Calculated properties

| crystal | space group | method | remark | magnetic moment [μB/atom] | experimental value |
|---|---|---|---|---|---|
| BiCr$_2$FeO$_8$ | P$\bar{3}$m1 | PBE+U | - | 0.42 | - |
| hexagonal Ge2Sb2Te5 | P-3m1 | optB86b-vdW | - | 0.00 | - |
| C$_2$LaO$_6$Y | Fmm2 | HSE06 | - | 0.00 | - |
| cubic perovskite CoO$_3$Sr | Pm$\bar{3}$m | r2SCAN+U | - | 0.58 | net moment = 0.5 μB/atom (on a bulk sample) |
| GaLiSSe | Cc | HSE06 | - | 0.00 | - |
| B$_2$Rh$_3$Y | P6/mmm | GGA-PBEsol | - | 0.00 | - |
| HfZrO4 | P21/m | r²SCAN | - | 0.00 | - |
| LuO$_6$Sr$_2$V | Cmc2$_1$ | r²SCAN | - | 0.00 | - |
| MgMn$_2$O$_6$Pd | Cmmm | r2SCAN+U | - | 0.60 | - |
| Al$_4$Cu$_3$Ir | P4/mmm | r²SCAN | - | 0.00 | - |
| BS$_3$Tb | Pna2$_1$ | GGA-PBE | 4f moments left out | 0.00 | - |
| PbZr$_3$ | Cmcm | r²SCAN | - | 0.00 | - |
| AgMnS$_4$Sn | Imma | r²SCAN | - | 0.00 | - |
| BaZn | Pm$\bar{3}$m | GGA-PBE | - | 0.00 | - |
| KMgAs | P4/nmm | HSE06 | - | 0.00 | - |
| Sr2OI2 | Ibam | r2SCAN+rVV10 | - | 0.00 | - |